DFT results

ordered In0.5GaAl0.5S3 (C2/c), mobile electrons by HSE06 with spin–orbit coupling -> largest ratio of power factor to scattering time at room temperature with a thermopower of at least 100 μV/K in magnitude 3.6 ×10¹⁰ W/(m K² s), largest ratio of power factor to scattering time at 600 K with a thermopower of at least 100 μV/K in magnitude 21 ×10¹⁰ W/(m K² s)
ZnMn2GeO6 (R3) by r²SCAN+U and HSE06 -> elastic stiffness constant C11 339 GPa, elastic stiffness constant C12 152 GPa, elastic stiffness constant C13 104 GPa, elastic stiffness constant C33 248 GPa, elastic stiffness constant C44 44.8 GPa, elastic stiffness constant C14 16.6 GPa
La2YSb3 (P-3m1) by r²SCAN+rVV10 -> G-modulus 35.1 GPa, Young's modulus 88.1 GPa, negative ratio of transverse to axial strain 0.25, theoretical density 6.14 g cm⁻³, bulk modulus 59.7 GPa, elastic anisotropy index Aᵁ 1.4
ordered Ba0.5Sr0.5Si2O2N2 (P1) by r2SCAN -> hull distance 2 meV per atom, atomisation energy per atom 6.08 eV/atom, theoretical density 4.05 g cm⁻³
K2Pb2S3 (C2/m) by HISS -> cell volume per atom 33 Å3/atom
Ti3S (P42/n) by r2SCAN -> Vzz(S) -1.10 ×10²¹ V/m², S quadrupolar asymmetry parameter ηQ 0.51, magnitude of e²qQ/h at the S site 1.85 MHz, frequency of the uppermost S NQR line 0.964 MHz
Sr(OH)F (Pmn21) by r2SCAN -> electron occupation of the 2p subshell per oxygen atom 5.2, occupied O 2p band centre relative to the VBM -0.99 eV, electron occupation of the 1s subshell per hydrogen atom 0.3, occupied H 1s band centre relative to the VBM -4.05 eV, electron occupation of the 2p subshell per fluorine atom 5.8, occupied F 2p band centre relative to the VBM -2.39 eV
CdAlGe3Si3AsS (R3m) by r2SCAN -> cell volume per atom 22 Å3/atom
ilmenite-type magnesium metagermanate, temperature: 300, mass of: Mg, mass: 6.9 by Boltzmann equation in r²SCAN, with Mg's mass set to 6.9 -> share of κ_lat due to interband phonon tunnelling at room temperature (r2SCAN, Boltzmann equation, mass substitution on one element) 2.16 %, r2SCAN BTE 4ph share of heat-carrying phonon scattering at room temperature with mass substitution on one element 2.4 %, phonon mean free path at 50% cumulative lattice thermal conductivity at room temperature (BTE, r2SCAN, one element's mass changed) 98.6 nm, r2SCAN phonon thermal conductivity in the a direction at room temperature from Boltzmann transport theory with one element's mass artificially altered 22.54 W/m·K, b-direction κph at room temperature from the Peierls–Boltzmann equation at the r²SCAN level, with one element assigned a different atomic mass 22.54 W/m·K, c-axis lattice thermal conductivity at room temperature from the Boltzmann transport equation in r2SCAN with the atomic mass of one element altered 17.54 W/m·K
double perovskite La2NiOsO6 by r2SCAN -> magnetization M 0.0 Bohr magnetons per atom
La4Cu3Bi8 (P-4m2) by r²SCAN+rVV10 -> theoretical density 9.61 g cm⁻³
Bi2PoSe2 (R-3m) by HSE06+D3 -> ΔEf -0.3 eV/atom
EuHgSnS4 (Ama2) by HSE06 -> calculated minimum vertical gap between the valence and conduction bands 1.59 eV; vs experiment: band gap = 2.14 eV (UV-vis-NIR diffuse reflectance)
LuSn3 (Cmcm) by r2SCAN -> magnetization M 0.0 Bohr magnetons per atom
MoSe2 on BiClTe by HSE06 with r²SCAN's spin-orbit shift -> calculated band gap of MoSe2 1.79 eV
SrBiO3 (R3) by r2SCAN -> elastic stiffness constant C15 4.6 GPa
LaAgPb (P63mc) by r2SCAN -> abs. cross section per particle volume (small sphere in water, 400–700 nm) 15 μm²/μm³, abs. cross section per particle volume (small sphere in water, 700–1350 nm) 2.6 μm²/μm³
Ca2Sc3S6 (C2/m) by r2SCAN -> g(EF) 0.30 per eV per atom
CsCl-type cobalt monosilicide by LAK -> magnetization M 0.5 Bohr magnetons per atom
Fe3Al2B2(110) surface (Cmmm), 8.5 Å thick layer by HISS (remark: doubtful) -> work function 4.5 eV
VW4Mo4 (Fmmm) by r2SCAN -> ΔEf -0.1 eV/atom
SrTaF7 (P21/m), valence-band holes by HSE06 with spin–orbit coupling (remark: The holes are so heavy that they may hop rather than move in bands, which the calculation assumes) -> S (300 K, doping 1e+18 cm⁻³) 701 uV/K, S (300 K, doping 1e+19 cm⁻³) 503 uV/K, S (300 K, doping 1e+20 cm⁻³) 308 uV/K, S (300 K, doping 1e+21 cm⁻³) 142 uV/K
half-Heusler LiMgBi by r²SCAN+rVV10 -> bulk modulus B 36 GPa
Ba2CdAs2 (Ibam) by PBEsol -> mh* (harmonic average over directions) 0.325 m0
LiSr2Ge3 (Fmmm) by r2SCAN -> interband ε2 at 3 eV 16, interband ε2 at 5 eV 6.8
LuFePoO6 (P-31c) by r²SCAN+U -> electron eff. mass (ab plane) 0.62 m0, effective electron mass in the c direction 0.95 m0
ZnIn2SnSb4 (I-42m), mobile electrons by HSE06 with spin–orbit coupling -> S (900 K, doping 1e+18 cm⁻³) -171 uV/K, S (900 K, doping 1e+19 cm⁻³) -222 uV/K, S (900 K, doping 1e+20 cm⁻³) -146 uV/K
CaEuAuBi (F-43m) by r²SCAN+U -> paramagnetic Curie–Weiss temperature -4.8 K
MgPd6As4 (P-6m2) by r2SCAN -> 450 nm reflectance 43 %, 550 nm reflectance 51 %, 633 nm reflectance 55 %, 650 nm reflectance 56 %
Ba3Sn5 (Cmcm), +3% equibiaxial strain in (001), other strain components zero by PET-MAD-S 1.6 (machine-learned potential) -> ΔE vs. the undeformed cell 12.71 meV per atom, average in-plane normal stress (+ tensile, − compressive) 1.768 GPa
Sm2Fe17H3 (R-3m) by r2SCAN -> total magnetization excluding 4f moments 43.04 μB per formula unit, μ₀M (excl. 4f moments) 1.86 T, percentage spin polarisation at EF without 4f moments -43
CaGd2S2F4 (I4/mmm) by r2SCAN -> cell volume per atom 16 Å3/atom